Computed values

HSE06 run on lanthanum cobalt manganese oxide (P2_1/c) finished: calculated VBM–CBM gap = 2.67 eV
r²SCAN shifted to the HSE06 gap run on Ca2 F8 Hg1 Sr1 (Pmmm) finished: refractive index extrapolated to infinite wavelength = 1.54, high-frequency relative permittivity = 2.36, n at 589 nm = 1.55, birefringence in the long-wavelength limit = 0.005, birefringence Δn at 589 nm = 0.006, Abbe number = 66
r2SCAN run on Cu2 Zn1 Zr1 (Fm-3m) finished: electrical resistivity at 300 K = 20.6 uOhm cm
r2SCAN run on Ag1 Cs1 F3 (I4/mcm) finished: mean on-site interatomic force constant (IFC) for Cs = 38 N/m, mean on-site interatomic force constant (IFC) for Ag = 218 N/m, mean on-site interatomic force constant (IFC) for F = 66 N/m
SevenNet-l3i5 (machine-learned potential) run on Bi1 Se2 Sn1 (P2_1/m) (remark: doubtful: it relaxed to a cell whose proportions differ from the given one's by over 8%) finished: lowest ω_opt(Γ) (< 0 if imaginary) = -62.83 1/cm
HSE06 with spin–orbit coupling run on digallium triselenide (I4_1md), free holes finished: Seebeck coefficient S at T = 300 K and doping concentration 1e+18 cm⁻³ = 438 uV/K, Seebeck coefficient S at T = 300 K and doping concentration 1e+19 cm⁻³ = 250 uV/K, Seebeck coefficient S at T = 300 K and doping concentration 1e+20 cm⁻³ = 117 uV/K, Seebeck coefficient S at T = 300 K and doping concentration 1e+21 cm⁻³ = 52 uV/K
r2SCAN run on Bi7O5F11 (C2) finished: atomic volume = 14.9 Å³/atom; vs experiment: volume 14.85 Å³/atom (293 K, diffraction)
HSE06 run on niobium metal (Fddd), under 3 GPa finished: mean density of states in a window of roughly ±0.2 eV centred on E_F = 0.884 states/eV per atom, mean Fermi velocity ⟨v_F⟩ = 6.501 10⁵ m/s
r2SCAN run on Ga8 Ni3 Rh2 (Cmmm) finished: energy width ΔE of the hyperbolic window = 0.00 eV, average interband ε₂ between 800 and 2500 nm = 43
HISS run on ordered Sr0.5Ca0.5AuGa (P-3m1), (11-20) face, 6.8 Å slab finished: calculated VBM–CBM gap = 0.00 eV
r2SCAN run on Ba3 Pd2 Zn4 (C2/m) finished: Fermi-level density of states = 0.68 per eV per atom
r²SCAN with hybrid band edges run on Al0.5Si0.5O1.07N0.46–GaN interface (remark: a learned potential made the glass; this method failed a lab check: barrier for electrons) finished: conduction band offset ΔE_c (positive if lower in GaN) = 2.84 eV
r2SCAN run on As2 H1 Li1 Sr3 (Pnma) finished: effective electron mass in the a direction = 0.64 m₀, m_e*[010] = 0.95 m₀, m_e*[001] = 2.4 m₀
r²SCAN+U run on 6H-perovskite Ba3FeRu2O9, calculated at 600 K finished: median free path of the heat carriers = 12 nm, median v_g of heat-carrying phonons = 2.7 km/s, median τ of heat-carrying phonons = 4.1 ps
r²SCAN with spin–orbit coupling run on MgAlON (Pca21) finished: valence-band spin-splitting energy = 1 meV, conduction-electron spin splitting = 0.00 meV
r2SCAN run on N6 Sc3 Ta1 Zr2 (C2/m) finished: orbital-resolved DOS at E_F for Sc 3d (eV⁻¹ per Sc atom) = 0.26, orbital-resolved DOS at E_F for Zr 4d (eV⁻¹ per Zr atom) = 0.46, orbital-resolved DOS at E_F for Ta 5d (eV⁻¹ per Ta atom) = 0.86, orbital-resolved DOS at E_F for N 2p (eV⁻¹ per N atom) = 0.10
PET-MAD-S 1.6 (machine-learned potential) run on Ca1 Ge2 Pd1 Pt1 (P4/nmm) finished: atomic volume = 18.9 Å³/atom
r2SCAN run on Ag1 Au6 Si1 Sr2 (C2/m) finished: DOS at E_F with SOC = 0.39 per eV per atom
r2SCAN run on LaYPd6 (P4/mmm) finished: Fermi-level density of states = 0.25 per eV per atom
r²SCAN+rVV10, Reuss's bound at 300 K run on NaLi11P4 (Pm-3m) finished: Reuss bulk modulus K_R at 300 K (r2SCAN) = 39.5 GPa
BLYP run on ordered Cd0.6Hg0.4Se (I-4m2), under uniaxial strain of +2% in the [100] direction finished: strain energy = 1.497 meV per atom, longitudinal stress in uniaxial tension (+) or compression (−) = 0.758 GPa
r²SCAN+rVV10 run on As1 S2 Te1 (P1) finished: elastic shear modulus = 5.2 GPa, Young's modulus E = 12.8 GPa, Poisson's ratio = 0.24, calculated density = 3.81 g/cm^3, bulk modulus (K) = 7.1 GPa, elastic anisotropy (universal index) = 6.4
r²SCAN+U run on Mg1 Mn4 O22 Si8 (P-1) finished: atomic volume = 11.8 Å³/atom
r2SCAN run on K3Ag4F12 (Im-3) finished: lightness (L*) = 92, a* value = -6, b* = 15, chroma in the CIE L*a*b* colour space = 16
r²SCAN+rVV10 run on Br4 Cl3 Cs8 H1 (R-3m) finished: magnitude of the Cl quadrupole coupling constant = 0.541 MHz, highest NQR transition frequency for Cl = 0.289 MHz
r²SCAN+U run on K4 O12 Ta3 U1 (Im-3m) finished: electron DOS effective mass = 2.8 m₀, 300 K effective density of conduction-band states N_C = 1.2e+20 cm^-3, energy difference from the first conduction band to the next with the same spin = 0.00 eV, hole density-of-states effective mass = 20 m₀, 300 K effective density of valence-band states N_V = 2.2e+21 cm^-3, separation of the two highest valence bands in the VBM spin channel = 0.89 eV
r²SCAN+rVV10 run on zinc blende ZnPo, temperature: 300 finished: κ_L,c(300 K) from DFT (r2SCAN) + phonon BTE = 10.83 W/(m K)
r²SCAN+rVV10 with HSE06 band edges run on TiSi2 (010) [Cmcm]/Ga2O3 (0001) [R-3c] contact (remark: this method failed a lab check: a barrier's change between two metals on one substrate) finished: electron barrier height = 0.639 eV, hole barrier height = 4.00 eV
r2SCAN run on Al3 Fe1 Ge2 La3 (P-62m) finished: shortest Fe–Al bond length = 2.71 Å, shortest Al–Ge bond length = 2.95 Å, shortest La–Fe bond length = 2.97 Å
r2SCAN run on Y2IrSi (C2), Au substituting for Ir, 1 in 7 finished: mean density of states in a window of roughly ±0.4 eV centred on E_F = 0.692 states/eV per atom
r2SCAN run on K2 Li12 Te7 (P-3) finished: hull distance = 23 meV per atom, cohesive energy = 2.93 eV per atom, calculated density = 3.48 g/cm^3, formation enthalpy with spin-orbit coupling = -1.187 eV per atom
r2SCAN run on AuRhF6 (R-3), at 300 K finished: lattice thermal conductivity κ_L of an individual 100 nm crystallite along the a axis = 4.1 W/(m K), b-axis lattice thermal conductivity of a single 100 nm grain = 4.1 W/(m K), lattice thermal conductivity along the c axis within a single 100 nm grain = 5.7 W/(m K)